## CH4N5Cl (space group Cc, monoclinic)
r²SCAN+rVV10 results
V/N: 11 Å3/atom
lab value: volume 12.11 Å³/atom (diffraction)

## K2Sb4O11 (space group C2/m, monoclinic)
DFT-r2SCAN results
ΔE_hull: 0.0 meV atom⁻¹
cohesive energy of the solid: 4.20 eV/atom
ρ: 4.65 g/cm3
E_form (SOC): -1.657 eV/atom

## Rb2Sc2ZrTe6 (space group C2/m, monoclinic)
r²SCAN+rVV10 results
electron effective mass me* along the b direction: 0.51 m₀
electron m* (∥ a): 0.53 m₀
electron effective mass perpendicular to the ab plane: 2.2 m₀

## Zr5RuSb2 (space group I4/mcm, tetragonal)
DFT-r2SCAN results
(ρλ)_max (worst transport axis): 24.5 ×10⁻¹⁶ Ω m²

## β-germanium nitride (space group P6_3/m, hexagonal), nitrogen-on-germanium antisite defect (N_Ge)
r²SCAN with HSE06 band edges results
PL band width W(300 K) for hole capture by the -1 state: 0.56 eV

## Hf3Ni2Si3 (space group Cmcm, orthorhombic)
DFT-r2SCAN results
average formation energy E_f for a vacancy set: 2.30 eV

## Ca3Zn3Al8 (space group Immm, orthorhombic)
DFT-r2SCAN results
minimum Zn–Al interatomic distance: 2.59 Å
NN Al–Al separation: 2.68 Å
minimum Ca–Zn interatomic distance: 3.14 Å
minimum Ca–Al interatomic distance: 3.16 Å

## PdNi4Cu4(0 0 1) surface (space group I4/mmm, tetragonal), 3.5 Å thick layer
DFT-HSE06 results
remark: doubtful
work function φ: 4.4 eV

## LiLa2AuO2S2 (space group P-4m2)
vdW-DF2 results
electron band mass: 0.33 m₀

## CaFe2O4-type strontium scandate, native scandium interstitial (Sc_i)
r²SCAN with HSE06 band edges results
no. of unpaired e⁻ (charge +3): 0.00
no. of unpaired e⁻ (charge +2): 1
no. of unpaired e⁻ (charge +1): 0.00
no. of unpaired e⁻ (charge 0): 3

## Sc2TiN3 (space group Cmmm)
DFT-PBEsol results
aggregate shear-wave velocity VS: 6.227 km/s
Debye temperature from elastic wave velocities: 936.1 K

## KCuHfS3 (space group Cmcm, orthorhombic)
HSE06, with r²SCAN's spin-orbit correction results
theoretical bandgap of the photodiode absorber: 1.62 eV

## Gd2YMg3AgAu2 (space group Amm2, orthorhombic)
DFT-r2SCAN results
average Bader volume of Gd: 20.3 Å^3
average Bader volume of Y: 17.6 Å^3
average Bader volume of Mg: 8.8 Å^3
average Bader volume of Ag: 43.7 Å^3
average Bader volume of Au: 40.1 Å^3

## rocksalt thulium antimonide
r²SCAN+rVV10 results
compression modulus: 70 GPa

## Rb4US5 (space group I4/m, tetragonal)
r²SCAN+rVV10 results
energy separation ΔE to the next valence band: 0.45 eV

## BaCaN12 (space group Pm, monoclinic)
optB88-vdW results
formation enthalpy: -0.2 eV/atom

## Ca5Au2Bi (space group I4/mcm)
DFT-r2SCAN results
remark: metallic, and in good metals electrons carry most of the heat
B/G: 2.04
longitudinal sound velocity: 3.29 km/s
shear wave velocity: 1.79 km/s
mean sound speed: 2.00 km/s
TD: 192 K
minimum lattice contribution to the thermal conductivity: 0.40 W/mK

## C6N6O3 (space group P6_3/m, hexagonal)
r²SCAN+D3(BJ) results
softest optical mode frequency at q = 0 (negative if unstable): 65.90 cm^-1

## La2Tm6CP6 (space group Fm-3m, cubic)
DFT-r2SCAN results
formation enthalpy: -1.5 eV/atom

## Na3SiTe3 (space group P21/c)
r²SCAN+rVV10 results
n(Si 3p) per atom summed over filled states: 2.6
n(Te 5s) per atom summed over filled states: 1.8
barycentre of the filled part of the Te 5s band referenced to the valence band edge Ev: -10.13 eV
n(Te 5p) per atom summed over filled states: 4.8
barycentre of the filled part of the Te 5p band referenced to the valence band edge Ev: -1.46 eV

## Rb2BiPuO6 (space group Fm-3m)
DFT-r2SCAN results
theoretical band gap: 1.4 eV

## RbCr2Te4 (space group R-3m, rhombohedral)
r²SCAN+D4 results
exfoliation energy (E_exf): 29.3 meV Å⁻²
exfoliation energy without dispersion correction: 16.1 meV Å⁻²

## hexagonal yttrium indium oxide (space group P6_3cm, hexagonal), neutral oxygen monovacancy (V_O), Wyckoff 4b, x = 1/3, y = 2/3, z = 0.24, under oxygen-rich conditions
DFT-r2SCAN results
formation energy of the unrelaxed defect: 4.41 eV
variation of the total magnetic moment: 0.0 μ_B

## Ba2DySbO6 (space group Fm-3m), Sb vacancy
r²SCAN with HSE06 band edges results
remark: 4f levels left out
(3+/2+) defect level above the top of the valence band: 1.28 eV
(3+/2+) defect level below the bottom of the conduction band: 4.36 eV
(-/4-) defect level above the top of the valence band: 2.31 eV
(-/4-) defect level below the bottom of the conduction band: 3.33 eV